Computed values

1. Te2TlY (R-3m): PET-OMAD-S (machine-learned potential) lowest zone-center optical phonon frequency (negative if imaginary) 45.01 cm^-1, directionally averaged linear coefficient of thermal expansion (CTE) at 300 K 19.74 10⁻⁶/K, CTE perpendicular to c at 300 K 25.56 10⁻⁶/K, linear thermal expansion coefficient parallel to the c axis at 300 K 8.107 10⁻⁶/K, macroscopic Grüneisen parameter at 300 K 1.681, constant-pressure heat capacity at 300 K 100.92 J/(mol K)
2. Ge3Mn2O8 (R-3m), element: Ge: harmonic phonons (r2SCAN+U+rVV10, with PBEsol+U's Born charges) upper limit over lower limit of the lowest-frequency gap in the r2SCAN+U phonon spectrum (set to 1 without a gap) 1.01, phonon zero-point energy EZP from r2SCAN with a Hubbard U correction 74.6 meV per atom, phonon entropy at 298 K calculated with r²SCAN+U 205 J/(mol K), vibrational heat capacity Cv at 298 K from r2SCAN+U harmonic phonons 235 J/(mol K), average vibrational frequency of Ge atoms (r2SCAN+U) 284 cm^-1, average Ge force constant from r2SCAN with a Hubbard U correction 439 N/m
3. O11Si2V4 (P1): PET-OMat, harmonic (on a structure that the potential relaxed and DFT didn't) edge ratio ν_high/ν_low of the lowest-lying vibrational band gap predicted by an ML potential (1 for a gapless spectrum) 1.04, ZPE (MLIP) 80.3 meV per atom, vibrational entropy at 298 K from a machine-learning potential 255 J/(mol K), harmonic phonon heat capacity at 298 K calculated with a machine-learned potential 296 J/(mol K)
4. Li2O2Zn (P-3m1): r2SCAN, harmonic upper edge divided by lower edge of the lowest-frequency gap in the r2SCAN phonon spectrum (set to 1 without a gap) 1, E_ZPE (r2SCAN) 71.3 meV per atom, vibrational contribution to the entropy at 298 K using the r²SCAN functional 83.5 J/(mol K)
5. GaBAs2 (R3m): GGA-PBEsol lowest zone-center optical phonon frequency (negative if imaginary) 81.43 cm^-1, directionally averaged linear coefficient of thermal expansion (CTE) at 300 K 6.168 10⁻⁶/K, CTE perpendicular to c at 300 K 6.636 10⁻⁶/K, linear thermal expansion coefficient parallel to the c axis at 300 K 5.232 10⁻⁶/K, macroscopic Grüneisen parameter at 300 K 0.867, constant-pressure heat capacity at 300 K 84.80 J/(mol K)
6. BiBrS (Pnma), temperature: 300: self-consistent phonons (a learned potential corrected by r2SCAN+rVV10, on DFT's structure as the potential relaxed it when warm) SCPH lowest static phonon frequency of the superlattice at 300 K with an interatomic potential corrected to the r2SCAN level 16 cm^-1, SCPH static frequency of the lowest cell-doubling phonon at 300 K with an r2SCAN-corrected MLIP 16 cm^-1, static frequency of the lowest-lying zone-centre optic mode at 300 K by SCPH with an interatomic potential corrected to the r2SCAN level 23 cm^-1, σ^A (300 K, SCPH, r²SCAN-corrected ML potential) 0.29, vibrational free energy F_vib at T = 300 K (SCPH, r²SCAN-corrected ML potential) -50.1 meV per atom, vibrational entropy at 300 K from SCPH with an r2SCAN-corrected machine-learning potential 126.3 J/(mol K) [experimental value: standard entropy 133.9 J/(mol K) (298 K, from decomposition pressure functions)]
7. pyrite CoS2, j: 0.44, double counting: fixed, kelvin: 600: PBEsol+DMFT at 600 K with J = 0.44 eV and a fixed double counting, paramagnetic Eg (DMFT, paramagnetic) 0.0 eV, DMFT mass enhancement 2.0, Sommerfeld coefficient γ per formula unit from DMFT 13.5 mJ/(mol K²), maximum persistent local moment μ_loc (one Cartesian component, paramagnetic DMFT) 0.6 μ_B, maximum root-mean-square z component of the instantaneous local moment in DMFT 1.38 μ_B [experimental value: CoS2 (Pa-3): band gap 0 eV (a metal, no gap), Sommerfeld coefficient 25.8 mJ/(mol K²) (single crystal)]
8. AgAl3 (Pm-3m): PET-OMAD-S (machine-learned potential) lowest zone-center optical phonon frequency (negative if imaginary) 114.0 cm^-1, directionally averaged linear coefficient of thermal expansion (CTE) at 300 K 18.38 10⁻⁶/K, macroscopic Grüneisen parameter at 300 K 2.103, constant-pressure heat capacity at 300 K 97.12 J/(mol K), entropy S at T = 298.15 K 137.68 J/(mol K)
9. TaW2 (I4/mmm): GGA-PBEsol lowest zone-center optical phonon frequency (negative if imaginary) 162.6 cm^-1, directionally averaged linear coefficient of thermal expansion (CTE) at 300 K 4.717 10⁻⁶/K, macroscopic Grüneisen parameter at 300 K 1.645, constant-pressure heat capacity at 300 K 72.42 J/(mol K), entropy S at T = 298.15 K 99.06 J/(mol K)
10. LaO4P (P6_222): PBEsol, quasi-harmonic to first order, at constant pressure isobaric heat capacity Cp at 300 K (PBEsol) 103.8 J/(mol K) [experimental value: LaO4P (P21/c): heat capacity 101.3 J/(mol K) (298 K, calorimetry)]
11. O3-NaCoO2 (R-3m): LDA entropy S at T = 298.15 K 57.52 J/(mol K)
12. rock-salt SrTe (Fm-3m): PET-OMAD-S (machine-learned potential) directionally averaged linear coefficient of thermal expansion (CTE) at 300 K 14.22 10⁻⁶/K, macroscopic Grüneisen parameter at 300 K 1.248, constant-pressure heat capacity at 300 K 49.72 J/(mol K), entropy S at T = 298.15 K 92.26 J/(mol K)